Calculations on Mg2PtCu (space group I-4m2) with DFT (r2SCAN) yield a states at Fermi level with spin-orbit coupling of 0.34 per eV per atom and a cohesive energy with spin-orbit coupling of 3.57 eV/atom. Calculations on In on Ga's site next to Li on Ga's site in β-Ga2O3 (space group C2/m) with hybrid DFT (HSE06) yield a transition level above valence band (0/-1) of 1.37 eV, a transition level below conduction band (0/-1) of 2.81 eV, a transition level above valence band (-1/-2) of 1.68 eV and a transition level below conduction band (-1/-2) of 2.51 eV. With DFT (r2SCAN), we obtain for Rb2PdC2 (space group P-3m1) a strongest infrared line of 307 cm-1, a strongest infrared line's intensity of 137 km/mol, a total infrared intensity of 348 km/mol and a highest polar longitudinal frequency of 510 cm-1. Calculations on double perovskite YBa<sub>2</sub>SbO<sub>6</sub> with DFT (r2SCAN) yield a strongest infrared line of 615 cm-1, a strongest infrared line's intensity of 3102 km/mol, a total infrared intensity of 8383 km/mol and a highest polar longitudinal frequency of 715 cm-1. Calculations on Cd4SeS3 (space group I-42m) with r2SCAN+rVV10 yield a formation energy of -0.8 eV per atom. With DFT (r2SCAN), we obtain for orthorhombic Ga<sub>2</sub>RuMg<sub>3</sub> (space group Immm) a colour CIELAB (L*) of 76, a colour CIELAB (a*) of 3, a colour CIELAB (b*) of 3 and a colour CIELAB (C*) of 5. With DFT (r2SCAN), we obtain for tetragonal NiPd<sub>2</sub>SiGe<sub>2</sub> (space group P-4m2) a density of 8.376 g/cm³, a mean distance to the nearest neighbour of 2.502 Å, a lattice constant a of 3.354 Å, a lattice constant c of 7.842 Å and a mean distance from the Si site to its 8 nearest neighbours of 2.509 Å. With r2SCAN+rVV10, we obtain for SnTeSe4 (space group C2/m) (at 300 K) a median speed (heat carriers along the best direction) of 1.8 km/s and a median lifetime (heat carriers along the best direction) of 14 ps. Calculations on a N atom occupying an O lattice site (N<sub>O</sub>) in monoclinic VAlO<sub>4</sub> (space group C2/m) (4i site at (0.14, 0, 0.01), under the growth conditions most favorable for the defect) with r2SCAN with HSE06 band edges (remark: further charges may be stable) yield a formation energy with Fermi level at valence band top (charge +2) of 0.33 eV, a formation energy with Fermi level at valence band top (charge +1) of 2.29 eV, a formation energy with Fermi level at valence band top (charge 0) of 4.04 eV and a formation energy with Fermi level at valence band top (charge -1) of 5.93 eV. With DFT (r2SCAN), we obtain for Li4GaSbO6 (space group C2) a quadrupole coupling size (Sb) of 29.9 MHz and a highest NQR line (Sb) of 7.97 MHz. Calculations on Rb4Ba4TiNb2WO15(O2) (space group P1) with DFT (r2SCAN) yield a shear modulus of 23 GPa and a Young's modulus of 58 GPa. With DFT (r2SCAN), we obtain for hexagonal CoMn<sub>3</sub>Nb<sub>2</sub> (space group P6<sub>3</sub>/mmc) a shear modulus of 95 GPa and a Young's modulus of 235 GPa. With hybrid DFT (HSE06), we obtain for a melilite-type CoBa<sub>2</sub>Si<sub>2</sub>O<sub>7</sub>(100) slab (terminated by O over Ba, from the bulk band edges) a surface ionization energy of 6.0 eV. With DFT (LDA), we obtain for Cs3K3H4F2 (space group C2) (remark: doubtful) a mean electron effective mass of 0.68 electron masses. With DFT (r2SCAN), we obtain for a neutral Ge vacancy in Ag4CdGe2S7 (space group Cc) (site 4a at 0.14 0.18 0.71, Ge-rich) a formation energy of 2.6 eV. With r2SCAN+rVV10, we obtain for monoclinic C<sub>3</sub>H<sub>18</sub>N<sub>9</sub>O<sub>8</sub>Ta (space group Pc) a volume of 10 Å³ per atom. In experiments on it, the volume is 9.81 Å³/atom (293 K, diffraction). With DFT (r2SCAN), we obtain for tetragonal CrFeMnLaN<sub>4</sub> (space group P4/nmm) (remark: the magnetic order is undecided) a largest atomic moment of 3.36 μB, a magnetisation of 0.00 T, a size of the spin polarisation at Fermi level of 0.00 % and a lead of parallel spins over the best other order of -57 meV per magnetic atom. Calculations on cubic ZnSe(110) covered by orthorhombic La<sub>2</sub>TiO<sub>5</sub>(001) with r2SCAN+rVV10 with HSE06 band edges yield a valence offset (film less substrate) of -1.90 eV and a conduction offset (film less substrate) of 0.848 eV. With DFT (r2SCAN), we obtain for orthorhombic Ti<sub>5</sub>P<sub>3</sub> (space group Pnma) a spin polarisation of the current, negative for the minority spin of 0.00 %, a lowest plasma frequency of any direction of 1.66 eV, a highest plasma frequency of any direction of 1.98 eV, a resistivity times mean free path of 28.1 10⁻¹⁶ Ω m², a resistivity times mean free path, along the best axis of 23.5 10⁻¹⁶ Ω m² and a resistivity times mean free path, along the worst axis of 35.7 10⁻¹⁶ Ω m². Calculations on tetragonal Cs<sub>5</sub>AtCl<sub>4</sub> (space group I4/m) with r2SCAN+rVV10 yield a volume of 45 Å³ per atom. With v2-sregTM, we obtain for trigonal Ga<sub>3</sub>Mn<sub>2</sub> (space group P-3m1) (ε<sub>biax</sub> = -3.6% in the (0001) plane, all other strains zero) a net magnetic moment of 0.7 μB per atom. With DFT (r2SCAN), we obtain for the (331) surface of Co2FeGa (space group Fm-3m) a work function of 4.4 eV. With r2SCAN+U, we obtain for orthorhombic Cu<sub>2</sub>Rb<sub>3</sub>O<sub>5</sub> (space group Cmcm) a density of 3.56 g/cm³ and an energy above competing phases of 152 meV/atom. With DFT (r2SCAN), we obtain for CsXeF7 (space group P213) (remark: signs depend on the cell's orientation) a piezoelectric stress coefficient (e14) of -0.07 C/m².